Reported measurements

| formula | cell volume [Å³], lab-measured |
|---|---|
| Ba3PbO (Imma, Z = 4, single crystal, 100 K, single-crystal XRD) | 643.9 |
| ScSn2 (I41/amd, Z = 8, 293 K) | 556.2 |
| LuPO4 (I41/amd, Z = 4, 298 K, diffraction) | 274.6 |
| Tl2Ba2CuO6 (tetragonal Tl-2201, I4/mmm, 22 atoms per cell) | 346 |
| ZrNCl (R-3m, hexagonal axes, 18 atoms per cell, single crystal, single-crystal X-ray diffraction) | 311.4 |
| MnZn3 (α, L1_2, Pm-3m, 4 atoms per cell, below 320 C) | 57.51 |
| N2 (cubic, molecular centres on fcc lattice, Pa-3, Z = 4, 20 K) | 182.3 |
| CeC2 (C11, I4/mmm, Z = 2) | 98.21 |
| Eu2Ti2O7 (Fd-3m, Z = 8, X-ray diffraction) | 1061 |
| MgPbF6 (R-3, hexagonal axes, 24 atoms per cell, diffraction) | 333.2 |
| Eu2Sn5Au2 (P21/m, Z = 2, diffraction) | 450.7 |
| Sr2ZnS3 (Pnma, Z = 4, powder) | 564.4 |
| C16H18N2O9 (P1, 45 atoms per cell, 296 K, diffraction) | 433.4 |
| PrB4 (tetragonal MB4 type, P4/mbm, 20 atoms per cell, single crystal, 298 K) | 216 |
| EuClO (P4/nmm, Z = 2, diffraction) | 105.2 |
| In2Ge2O7 (C2/m, 22 atoms per cell, 300 K, diffraction) | 280 |
| Y2CoGa8 (tetragonal Ho2CoGa8 type, P4/mmm, 11 atoms per cell, powder XRD) | 199.6 |
| CoFeMnAl (F-43m, Z = 4, powder XRD) | 194.1 |
| ZnMn2O4 (hetaerolite, I41/amd, 28 atoms per cell) | 301.5 |
| BiPS4 (Ibca, Z = 16, diffraction) | 2316 |
| GaMo4Se8 (R3m, hexagonal axes, Z = 3, 45 K, diffraction) | 787.5 |
| NdTe2 (Cu2Sb type, P4/nmm, Z = 2) | 173.6 |
| GaCuS2 (I-42d, 16 atoms per cell) | 300.7 |
| MnO2 (pyrolusite, P42/mnm, 6 atoms per cell) | 55.64 |
| YbTe (Fm-3m, 8 atoms per cell) | 256.9 |
| CsScP2H2O8 (P21/c, Z = 4, 295 K, diffraction) | 721 |
| LiNi2P3O10 (P21/m, 32 atoms per cell, 298 K, diffraction) | 337.7 |
| MnFeAs (Cu2Sb type, P4/nmm, Z = 2) | 84.19 |
| Sm3S4 (Th3P4 type, I-43d, Z = 4, stoichiometric samples, approximate value) | 617.6 |
| Zn4B6O13 (I-43m, 46 atoms per cell, 280 K, diffraction) | 417.8 |
| Mn3CuN (Pm-3m, Z = 1, 295 K) | 59.59 |
| Gd2Co17 (rhombohedral, R-3m, hexagonal axes, Z = 3) | 738.3 |